At the DFT (r2SCAN) level, Heusler TiRu2Ga (Fm-3m) shows a volume of 14.0 Å³ per atom.

At the hybrid DFT (HSE06) level, InMgSc2 (Cmcm) shows a volume of 22.4 Å³ per atom.

According to DFT (r2SCAN), BaPd4As2 (Cmmm) has a volume of 20.3 Å³ per atom.

When O4SnW (Pnna) is measured, the volume is 13.65 Å³/atom (diffraction). At the DFT (r2SCAN) level, α-O4SnW shows a volume of 13.8 Å³ per atom.

At the DFT (r2SCAN) level, Ta8Zn11 (P-6m2) (no spin) shows a volume of 15.0 Å³ per atom.

At the DFT (r2SCAN) level, TbDyCu2O2Se2 (P4mm) shows a volume of 16.3 Å³ per atom.

When O2Se (P42/mbc) is measured, the volume is 14.58 Å³/atom (139 K, diffraction). At the r2SCAN+rVV10 level, α-O2Se shows a volume of 14.5 Å³ per atom.

At the DFT (r2SCAN) level, AlIrLaZn2 (Imm2) shows a volume of 19.3 Å³ per atom.

According to r2SCAN+U+rVV10, Cd3Cl8Co (R-3m) has a volume of 23.8 Å³ per atom.

In the lab, unstrained Au3Cu (Pm-3m) shows a volume of 17.07 Å³/atom (diffraction). According to mBEEF, L12 Au3Cu (+1% biaxial strain in the (110) plane) has a volume of 15.8 Å³ per atom.

At the r2SCAN+rVV10 level, RbCePdTe3 (P21/m) shows a volume of 35.0 Å³ per atom.

At the MACE-MPA-0 (machine-learned potential) level, MgPdCuGa (F-43m) shows a volume of 14.9 Å³ per atom.

At the r2SCAN+U+rVV10 level, CaCl8Fe2Rb (C2/m) shows a volume of 29.1 Å³ per atom.

At the DFT (r2SCAN) level, Al2HfN5Ti2 (R-3m) shows a volume of 9.5 Å³ per atom.

At the r2SCAN+U level, C2O6PuTl (C2/c) shows a volume of 14.5 Å³ per atom.

According to DFT-PBEsol, Ag3In4Ni5 (P3m1) (+1.5% uniaxial strain along [11-20]) has a volume of 15.1 Å³ per atom.

At the DFT (r2SCAN) level, Al2P4SnZn (I-4) shows a volume of 21.5 Å³ per atom.

At the DFT-PBEsol level, LaCu3Al2 (P6/mmm) shows a volume of 16.5 Å³ per atom.

At the r2SCAN+rVV10 level, O4Pb2Ti3Zr (Amm2) shows a volume of 15.2 Å³ per atom.

At the DFT (r2SCAN) level, infinite-layer SrCuO2 (P4/mmm) shows a volume of 13.2 Å³ per atom.

At the DFT (r2SCAN) level, GePtTe (P213) shows a volume of 20.8 Å³ per atom.

When Bi4Te3 (R-3m) is measured, the volume is 34.22 Å³/atom (diffraction). According to vdW-DF3-opt2, pilsenite (Bi4Te3) (R-3m) has a volume of 34.7 Å³ per atom.

According to DFT (r2SCAN), I2Pt (Pnnm) has a volume of 38.4 Å³ per atom.

At the DFT (r2SCAN) level, Ir4Y3Zr7 (C2/m) shows a volume of 22.4 Å³ per atom.

According to DFT (r2SCAN), AgBF6Rb2 (P1) has a volume of 17.1 Å³ per atom.

At the r2SCAN+U+rVV10 level, MnTiF6·6H2O (R-3) shows a volume of 10.0 Å³ per atom.

At the DFT (r2SCAN) level, AuCaCuGa2 (I-4m2) shows a volume of 19.0 Å³ per atom.

According to DFT (r2SCAN), a chemically disordered alloy of Fe1.5Cr1.5C (Pnma) has a volume of 9.7 Å³ per atom.

According to DFT (r2SCAN), Al4As2InP3 (I-4m2) has a volume of 22.4 Å³ per atom.

Experimentally, F6HfLi2 (P-31m) has a volume of 11.06 Å³/atom (293 K, diffraction). At the MACE-MPA-0 (machine-learned potential) level, F6HfLi2 (P312) shows a volume of 12.2 Å³ per atom.

As measured, SiO2 (P3221) has a volume of 12.56 Å³/atom (diffraction). According to MACE-MPA-0 (machine-learned potential), SiO2 (Ibam) has a volume of 13.8 Å³ per atom.

According to DFT-PBEsol, HfV4W (F-43m) has a volume of 14.7 Å³ per atom.